- Sb2TeSe2 (R3m, hexagonal axes, 15 atoms per cell, diffraction): unit-cell volume (experimental) 431.9 Å³
- ZrGeO4 (I41/amd, Z = 4, powder, X-ray diffraction): unit-cell volume (experimental) 280.7 Å³
- CrAgO2 (R-3m, hexagonal axes, 12 atoms per cell, diffraction): unit-cell volume (experimental) 142.8 Å³
- ZnSe (cubic, F-43m, Z = 4, 300 K): unit-cell volume (experimental) 182.1 Å³
- Fe2CuS3 (Pnma, 24 atoms per cell, diffraction): unit-cell volume (experimental) 447.9 Å³
- Al2W (P6422, 9 atoms per cell, X-ray diffraction): unit-cell volume (experimental) 128.6 Å³
- TeCr2O6 (trirutile, P42/mnm, 18 atoms per cell): unit-cell volume (experimental) 186.3 Å³
- P4Se5 (Pna21, 36 atoms per cell, diffraction): unit-cell volume (experimental) 953.2 Å³
- Er2Te5O13 (P-1, 40 atoms per cell, diffraction): unit-cell volume (experimental) 607.5 Å³
- Mo (bcc, Im-3m, 2 atoms per cell, 338 K, high purity): unit-cell volume (experimental) 31.18 Å³
- Co(HO)2 (P-3m1, Z = 1, 293 K, neutron powder diffraction): unit-cell volume (experimental) 40.6 Å³
- Pr2Ga (Pnma, Z = 4, diffraction): unit-cell volume (experimental) 337.2 Å³